Calculated properties

Formula, Symmetry, Case, Functional, Remark, Result
IrCu3Zn4, Pmma, -, r²SCAN, -, average partial charge on iridium by Bader partitioning -1.02 e; average partial charge on copper by Bader partitioning -0.06 e; average partial charge on zinc by Bader partitioning 0.30 e
Ta (100)/1L-GeS junction, -, -, r2SCAN+rVV10, the sheet didn't stay whole, Wad (unrelaxed) 4.36 J/m^2; out-of-plane spacing between the 2D layer and the electrode 1.70 Å; work function Φ of the contact 3.93 eV; vacuum level (VL) shift due to the added sheet 0.236 eV
ScCo2Al, "Fm-3m, cubic", -, r²SCAN, "With all its spins parallel, the crystal lies 1.2 meV per spin above this order in r2SCAN, which is far less than in the model. So its spins don't follow the model, and none of these values can be relied on", avg. spin mag. moment per Co integration sphere 0.67 μ_B
SrCuAu4Sn2, "R-3m, rhombohedral", -, r²SCAN, elastically unstable, elastic stiffness constant C11 113 GPa; elastic stiffness constant C12 73.6 GPa; elastic stiffness constant C13 42.5 GPa; elastic stiffness constant C33 82.1 GPa; elastic stiffness constant C44 2.4 GPa; elastic stiffness constant C14 -8.9 GPa
Ba4Ta2O9, "P63/m, hexagonal", -1.2% uniaxial strain along [1-100], HSE, -, average transverse strain 0.410 %
Ca3(BO3)2, Pnnm, -, HSE, -, high-frequency dielectric constant 2.76; index of refraction 1.66; double refraction 0.024; normal-incidence reflectance below the band gap 0.062; electronic polarizability volume 12.0 Å³ per formula unit
Ba5Mg4Ag4, "I4/m, tetragonal", -, r²SCAN, -, calculated Eg 0.00 eV
CsBe4P3, P4/mmm, -, r2SCAN+rVV10, -, "κL along a at 300 K (BTE, r2SCAN) 14.07 W/m-K; phonon thermal conductivity along b at 300 K from r²SCAN Boltzmann transport calculations 14.07 W/m-K; r2SCAN BTE lattice thermal conductivity along c at 300 K 3.67 W/m-K; thermal-conductivity-weighted median phonon mean free path at 300 K from r2SCAN BTE calculations 14.4 nm; direction-averaged phonon thermal conductivity of the isotopically pure crystal at 300 K from the Boltzmann transport equation with r2SCAN 10.60 W/m-K; Γ_4ph/Γ_total of heat-carrying phonons at 300 K (r2SCAN, BTE) 10.1 %"
RbZnP, "P63/mmc, hexagonal", -, PET-OMat-S+D3(BJ) (machine-learned potential), -, lowest zone-center optical phonon frequency (negative if imaginary) 52.68 cm^-1
Zn2SiS4, "I-4, tetragonal", -, "a hybrid's calculation of manganese's light (HSE06 ΔSCF on r2SCAN+U's structure, scaled to measurement)", -, Eem(Mn²⁺) 2.03 eV
BaSrF4, "I41/amd, tetragonal", -, HSE, -, high-frequency dielectric constant 2.16; index of refraction 1.47; double refraction 0.002; normal-incidence reflectance below the band gap 0.036; electronic polarizability volume 7.18 Å³ per formula unit
Ca2Pt7AlP3, "I-4m2, tetragonal", "(1 1 6) face, outermost layer PtP, subsurface 2 Pt", r²SCAN, -, isotropic part of the surface stress tensor (positive for tension) 1.8 N/m